DFT-r2SCAN run on MnPt6Sn (P4/mmm) finished: bulk modulus = 221 GPa
DFT-r2SCAN run on ScMgZrZn (P4mm) finished: bulk modulus = 71 GPa
DFT-PBEsol run on KPdTe (Pnma) finished: bulk modulus = 22 GPa
DFT-r2SCAN run on SrZrSi2O7 (P21/c) finished: bulk modulus = 108 GPa
r2SCAN+rVV10 run on Bi4As2Se3 (P-3m1) finished: bulk modulus = 43 GPa
DFT-HSE06 run on Zr2MoAu (Fm-3m) finished: bulk modulus = 158 GPa
DFT-r2SCAN run on InGa2Sn4 (Cmmm) finished: bulk modulus = 48 GPa
DFT-r2SCAN run on alpha-NaFeO2-type SrHfN2 (R-3m) finished: bulk modulus = 168 GPa
PET-OMat-S (machine-learned potential) run on Ca2FeO3 (Immm) finished: bulk modulus = 87 GPa
DFT-r2SCAN run on Ti4CrBi2 (I4/mcm) finished: bulk modulus = 72 GPa
DFT-r2SCAN run on MnFe3Al8 (C222) finished: bulk modulus = 109 GPa
SevenNet-l3i5 (machine-learned potential) run on Y2InC (P63/mmc) finished: bulk modulus = 77 GPa
DFT-r2SCAN run on Ca5Al2N4 (Cmce) finished: bulk modulus = 75 GPa
DFT-r2SCAN run on lanthanum orthoborate (Pnma) finished: bulk modulus = 113 GPa
r2SCAN0 run on monoclinic magnesium tungsten oxide finished: bulk modulus = 158 GPa; vs experiment: bulk modulus = 160 GPa (wolframite, powder, high-pressure x-ray diffraction)
MACE-MPA-0 (machine-learned potential) run on BaLaPt2Zn2 (P-3m1) finished: bulk modulus = 60 GPa
r2SCAN+U run on CaLaV2O6 (Pm) finished: bulk modulus = 186 GPa
DFT-r2SCAN run on CaAsP2 (P-1) finished: bulk modulus = 52 GPa
PET-OMAD-S (machine-learned potential) run on Sc3In2N5 (I4/mmm) finished: bulk modulus = 187 GPa
DFT-PBEsol run on Sr3ZnGa3Si2 (P-62m) finished: bulk modulus = 49 GPa
r2SCAN+rVV10 run on WP4O13 (P-1) finished: bulk modulus = 33 GPa
DFT-r2SCAN run on AcZrAsO2 (Cmcm) finished: bulk modulus = 121 GPa
DFT-r2SCAN run on Mg2SeS (P3m1) finished: bulk modulus = 54 GPa
DFT-r2SCAN run on Nb3In (Cmcm) finished: bulk modulus = 157 GPa